When Mo1 S4 V1 in P-6m2, No. 187 is calculated with r2SCAN+rVV10, the log-log slope of magnetic moment versus volume is 0.68 and the K is 37.8 GPa.

We ran r2SCAN with HSE06 band edges on H_i in B3 Bi1 F12 in P6_3/m, No. 176 (Δμ at the growth limit of lowest defect ΔH_f) and found that its formation energy (charge +1, Fermi level at VBM) is -3.68 eV, its formation energy (charge 0, Fermi level at VBM) is 1.51 eV and its formation energy (charge -1, Fermi level at VBM) is 7.44 eV.

We ran r2SCAN+U shifted to the HSE06 gap on F6 Na1 Pu1 V1 in P-31c, No. 163 and found that its n(0) is 1.57, its clamped-ion dielectric permittivity ε(∞) is 2.46, its 589 nm refractive index is 1.64, its Δn (long-wavelength limit) is 0.035, its birefringence Δn at 589 nm is 0.069 and its energy at which direct absorption first reaches 1 per micrometre is 2.76 eV.

When Ag1 Au1 I4 Li2 in I-42m, No. 121 is calculated with r2SCAN+rVV10, the NN Li–I separation is 2.74 Å, the NN Au–I separation is 2.79 Å and the NN Ag–I separation is 2.82 Å.

As measured, C1 V2 (phase not stated) has a formation enthalpy of -146 kJ/mol (298 K). We ran r2SCAN meta-GGA on C1 V2 in P-3m1, No. 164 and found that its ΔH_f is -0.56 eV/atom.

As measured, Cu2SnS3 (Cc) has a formation enthalpy of -264 kJ/mol (from its formation enthalpy from sulphides). We ran PBE0 on mohite (Cu2SnS3) and found that its ΔH_f is -0.45 eV/atom.

When NiTiO3 in P1 is calculated with HSE06 hybrid DFT, the theoretical band gap is 2.81 eV.

When B1 Mn2 O4 in P2_1/c, No. 14 is calculated with Boltzmann equation in the hybrid HSE06 (remark: without scattering by spins), the ratio of maximum to minimum directional lattice thermal conductivity at 300 K from the Boltzmann transport equation with HSE06 is 1.19, the HSE06-BTE phonon thermal conductivity at 300 K, minimised over all directions is 3.44 W m-1 K-1 and the orientation-averaged phonon thermal conductivity at 300 K calculated with the HSE06 hybrid functional is 3.79 W m-1 K-1.

When Cu1 Hf1 S4 Y1 in Imma, No. 74 is calculated with r2SCAN meta-GGA, the hole effective mass along the a axis is 0.28 m₀, the m*_h,∥c is 0.83 m₀ and the hole effective mass along b is 2.1 m₀.

When Fe2Ge3O8 in C2/m is calculated with r2SCAN+U, the 2p orbital population per O atom (occupied states) is 5.1 and the O 2p-band center vs. VBM (occupied states) is -4.49 eV.

We ran r2SCAN meta-GGA on Au3 La4 Rh1 in Pmm2, No. 25 and found that its NN La–Rh separation is 2.64 Å, its smallest gold–gold separation d_min is 3.06 Å, its NN La–Au separation is 3.06 Å and its NN Rh–Au separation is 3.13 Å.

We ran r2SCAN meta-GGA on Au7 In2 Sb2 Sn1 in C2/m, No. 12 and found that its Fermi-level DOS including spin-orbit effects is 0.32 per eV per atom.

When As2 Ni2 Pr1 in P4/nmm, No. 129 is calculated with r2SCAN meta-GGA, the compression modulus is 127 GPa.

We ran r2SCAN meta-GGA on Ge1 Ni8 in I4/mmm, No. 139 and found that its net magnetization is 0.50 T and its degree of spin polarisation at the Fermi energy is -51 %.

We ran r2SCAN+rVV10 on Cl1 Pu1 Te1 in P2_1/m, No. 11 and found that its magnetic moment per atom is 0.00 μB/atom.

We ran r2SCAN+U on Fe1 O6 Ra2 Ta1 in Fm-3m, No. 225 and found that its principal component of the electric field gradient at the radium site is 0.00 ×10²¹ V/m², its principal component of the electric field gradient at the iron site is 0.008 ×10²¹ V/m², its EFG asymmetry parameter η at the Fe site is 0.00, its principal component of the electric field gradient at the tantalum site is -0.075 ×10²¹ V/m², its EFG asymmetry parameter η at the Ta site is 0.00 and its magnitude of the Ta quadrupole coupling constant is 5.74 MHz.

When Ni_Ti in tetragonal BaTiO3 is calculated with r2SCAN with HSE06 band edges (remark: further charges may be stable; By its imaginary polar vibration the perfect crystal would distort at 0 K, and these numbers are for the undistorted form), the zero-phonon line for electron capture in charge state 0 is 2.32 eV, the average phonon energy for electron capture in charge state 0 is 62 meV, the S (Huang–Rhys, lower bound) for e⁻ capture at q = 0 is 18.9, the classical electron capture barrier for charge state 0 is 0.28 eV and the PL peak position for radiative electron capture by the 0 charge state is 1.15 eV.

When mobile electrons in Ca2 Ge1 Se3 in Immm, No. 71 is calculated with r2SCAN+SOC, the highest power factor normalised by the relaxation time at 300 K is 25 ×10¹⁰ W/(m K² s), the highest power factor normalised by the relaxation time at 600 K is 56 ×10¹⁰ W/(m K² s) and the highest power factor normalised by the relaxation time at 900 K is 96 ×10¹⁰ W/(m K² s).

When V_Ba in Ba1 C2 Mg1 O6 in R-3, No. 148 is calculated with r2SCAN with HSE06 band edges (remark: further charges may be stable), the double acceptor level (-1/-2) above E_v is 1.96 eV and the double acceptor level (-1/-2) below E_c is 4.30 eV.

We ran r2SCAN+rVV10 on Cl8 Cs2 Hg3 in C2/m, No. 12 and found that its principal component of the electric field gradient at the cesium site is -2.40 ×10²¹ V/m², its EFG asymmetry parameter η at the Cs site is 0.57, its magnitude of the Cs quadrupole coupling constant is 0.199 MHz and its highest nuclear quadrupole resonance frequency of cesium is 0.041 MHz.

When Hf1 O3 Zn1 in R-3c, No. 167 is calculated with PBE0, the V/N is 11.8 Å³/atom.

When CuSBr in P-3m1 is calculated with r2SCAN+rVV10, the unscreened plasma energy of the conduction electrons is 2.16 eV, the lowest unscreened intraband plasma energy over electric-field directions is 1.45 eV, the lowest plasmon energy is 2.14 eV, the photon-energy span of the clear window above the plasmon is 0.07 eV, the negative of the ratio of the real to the imaginary part of the permittivity at 633 nm is 1.9 and the solar absorptance of an opaque sample is 48 %.

We ran HSE06+D3 on S1 Sb2 Se2 in R-3m, No. 166 and found that its unit-cell parameter a is 3.962 Å, its unit-cell parameter c is 28.75 Å, its volumetric mass density is 5.525 g/cm3, its mean nearest-neighbor separation is 2.787 Å and its average interlayer distance d is 9.583 Å.

We ran HSE06 hybrid DFT on Na4CmO4 in C2/m and found that its theoretical band gap is 1.79 eV.

We ran HSE06+SOC on electrons in Ba2Sc2(B2O5)(BO3)2 in C2/c and found that its thermopower at 900 K for a doping level of 1e+18 cm⁻³ is -706 uV/K, its thermopower at 900 K for a doping level of 1e+19 cm⁻³ is -507 uV/K, its thermopower at 900 K for a doping level of 1e+20 cm⁻³ is -308 uV/K and its thermopower at 900 K for a doping level of 1e+21 cm⁻³ is -100 uV/K.

When Mg_La in Ga1 La1 O4 Sr1 in I4mm, No. 107 (Δμ at the growth limit of lowest defect ΔH_f) is calculated with r2SCAN with HSE06 band edges (remark: further charges may be stable), the formation energy (charge +1, Fermi level at VBM) is 2.85 eV, the formation energy (charge 0, Fermi level at VBM) is 2.52 eV and the formation energy (charge -1, Fermi level at VBM) is 4.10 eV.

We ran r2SCAN meta-GGA on MnInAlS4 in Pnma and found that its site magnetic moment (max.) is 4.34 μ_B, its net magnetization is 0.00 T and its energy by which FM order is favored over the best competing order is -13 meV per magnetic atom.

We ran HSE06 hybrid DFT on interstitial P in Al7BN8 in Cm and found that its transition level (-1/-3) below E_c is 0.96 eV.

We ran r2SCAN meta-GGA on B13 C2 Na1 in Imma, No. 74 and found that its electron effective mass along [010] is 0.65 m₀, its electron effective mass along a is 1.3 m₀ and its m_e* along c is 2.8 m₀.

We ran r2SCAN meta-GGA on Bi1 F1 O6 Ta2 in Imma, No. 74 and found that its 2p orbital population per O atom (occupied states) is 4.9, its O 2p-band center vs. VBM (occupied states) is -2.52 eV, its 2p orbital population per F atom (occupied states) is 5.6 and its F 2p-band center vs. VBM (occupied states) is -3.82 eV.

When Cu2 O4 Tl1 in C2/c, No. 15 is calculated with HSE06 hybrid DFT, the theoretical band gap is 1.59 eV.

When As4 Ni3 Ti2 in P6_3mc, No. 186 is calculated with r2SCAN+rVV10, the ΔH_f is -0.55 eV/atom.